Computed values

We ran PET-OMAD-S (machine-learned potential) on Os1 Zr1 [No. 166] and found that its modulus of rigidity (Hill average) is 93.56 GPa, its Young's modulus (Voigt–Reuss–Hill average) is 243.7 GPa, its single-crystal elastic constant C11 is 348.6 GPa, its single-crystal elastic constant C12 is 134.1 GPa, its single-crystal elastic constant C44 is 85.39 GPa and its highest Gamma-point phonon wavenumber of the calculated cell is 220.7 1/cm.
When Cd1 O3 Sn1 Zn1 [No. 164] is calculated with DFT-PBEsol, the lowest zone-center optical phonon frequency (negative if imaginary) is -85.08 1/cm.
We ran DFT-r2SCAN on thallium(I) oxalate [No. 14] and found that its nearest-neighbour C–O distance is 1.26 Å and its nearest-neighbour Tl–O distance is 2.67 Å.
When Br3 Mn1 Tl1 [No. 62] is calculated with r2SCAN+U+rVV10, the nearest-neighbour Mn–Br distance is 2.60 Å and the nearest-neighbour Tl–Br distance is 3.32 Å.
When the selenium self-interstitial (Se_i) in Se3 Te1 Zn4 [No. 215] is calculated with r2SCAN+rVV10 with HSE06 band edges, the ε(0/−2) − Ev is 2.11 eV and the Ec − ε(0/−2) is 0.02 eV.
When Ag3 Ga1 S3 [No. 14] is calculated with DFT-r2SCAN, the electron effective mass for density of states calculations is 0.19 m_0, the effective density of states at the conduction band edge at 300 K is 2e+18 cm^-3, the energy difference between the first and second conduction bands is 1.08 eV, the valence-band hole effective mass is 0.78 m_0, the hole density-of-states effective mass is 0.90 m_0 and the Nv at 300 K is 2.1e+19 cm^-3.
We ran DFT-r2SCAN on the (131) surface of Mn1 Pt5 [No. 65] and found that its r2SCAN-calculated adsorption energy E_ads for CO is -1.86 eV, its adsorption energy E_ads of C at the r2SCAN level is 2.65 eV and its ΔE(C*) − ΔE(CO*) computed with r2SCAN is 4.50 eV.
We ran DFT-PBEsol on Ir1 Ru3 [No. 156] (under biaxial strain of -3.6% in the (0001) plane) and found that its cell volume per atom is 12.8 Å³/atom.
As measured, Ti0.75Nb0.25C (alloy, Fm-3m) has a Young's modulus of 497 GPa (nanoindentation). When C4 Nb1 Ti3 [No. 65] is calculated with DFT-r2SCAN, the rigidity modulus is 208 GPa and the modulus of elasticity in tension is 499 GPa.
When Mo1 N3 Ta2 [No. 155] (under uniaxial strain of +1% in the [0001] direction) is calculated with DFT-HSE06, the calculated VBM–CBM gap is 0.00 eV.
When Tb3Co2Ge3 [Cmcm] is calculated with DFT-r2SCAN, the bulk elastic modulus is 98 GPa.
When Ba2 Cu1 S6 U1 [No. 225] is calculated with DFT-PBEsol, the bulk elastic modulus is 69 GPa.
We ran DFT-r2SCAN on α-Y2NCl3 and found that its vibrational free energy at 50 K is 40 meV atom⁻¹, its vibrational free energy at 100 K is 37 meV atom⁻¹, its vibrational free energy at 200 K is 20 meV atom⁻¹, its vibrational free energy at 298 K is -7 meV atom⁻¹, its vibrational free energy at 600 K is -129 meV atom⁻¹ and its vibrational free energy at 1000 K is -350 meV atom⁻¹.
When YSc2Ni4Ge4 [Immm] is calculated with DFT-r2SCAN, the Vzz(Ni) is -2.52 ×10²¹ V/m², the asymmetry parameter η of the Ni EFG tensor is 0.82, the Ni quadrupolar coupling constant CQ (absolute value) is 9.85 MHz and the highest ν_NQR(Ni) is 5.45 MHz.
We ran DFT-r2SCAN on In1 Mn1 Sc2 [No. 123] and found that its Re(ε) at 633 nm is 3.8 and its dielectric loss factor ε″ at 633 nm wavelength is 13.
When Ca1 Mg2 S3 [No. 164] is calculated with DFT-PBEsol, the ε(0) is 13.9.
We ran rVV10 on Al1 Sc2 [No. 194] and found that its cell volume per atom is 21.1 Å³/atom.
We ran r2SCAN+U on Fe1 O6 Sc1 Sr3 [No. 167] and found that its splitting between the top valence band and the next same-spin band is 0.00 eV.
When Sr3Al4Ge2 [P-62m] is calculated with DFT-r2SCAN, the average interband ε₂ between 800 and 2500 nm is 32.
When the 193Ir nuclear gamma resonance (NGR) spectrum of Ga7 Ir3 [No. 229] is calculated with DFT-r2SCAN, the isomer shift (IS) at the Ir site relative to Ir metal is 0.16 mm/s.
We ran DFT-r2SCAN on Sc2 Ti3 Zn2 [No. 160] and found that its CIELAB lightness is 79, its a* value is -2, its b* coordinate in CIELAB colour space is 1 and its C* value in CIELAB color space is 3.
When indium tellurate [No. 58] (at 300 kelvin) is calculated with DFT-r2SCAN, the intragranular κ_lat along the a axis (grain size 100 nm) is 4.0 W m⁻¹ K⁻¹, the lattice contribution to the thermal conductivity along b within one grain of size 100 nm is 8.9 W m⁻¹ K⁻¹ and the grain-interior phonon thermal conductivity parallel to c at 100 nm grain size is 6.3 W m⁻¹ K⁻¹.
We ran DFT-HSE06 on RbLiUTe3 [P21/m] and found that its calculated Eg^dir is 1.55 eV.
When Ga12 Pt1 Tb4 [No. 229] is calculated with DFT-r2SCAN, the N(EF) is 0.19 per eV per atom.